Cs2PoBr6 (Fm-3m): calculated and measured properties

Volume
- calculated, the RPA on the volume (on PBEsol's orbitals): 36.64 Å³/atom
- calculated, r²SCANh: 38.48 Å³/atom
- calculated, PBEsol+D3(BJ)-ATM+SOC: 34.05 Å³/atom
- calculated, PET-MAD-S 1.6 (machine-learned potential): 38.05 Å³/atom
- calculated, r²SCAN+SOC: 38.65 Å³/atom
- calculated, DFT-PBEsol: 36.62 Å³/atom
- calculated, r²SCAN+rVV10: 36.5 Å³/atom
- calculated, rMS-RPBEl: 48.48 Å³/atom
- calculated, DFT-r2SCAN: 38.58 Å³/atom
- experiment: 36.87 Å³/atom (diffraction)

Lattice constant a
- calculated, DFT-r2SCAN: 11.16 Å
- experiment: 10.99 Å (face-centered cubic)

Density
- calculated, r²SCAN+rVV10: 4.82 g/cm³
- calculated, DFT-r2SCAN: 4.563 g/cm³
- calculated, r²SCANh: 4.58 g/cm³
- experiment: 4.75 g/cm³ (face-centered cubic)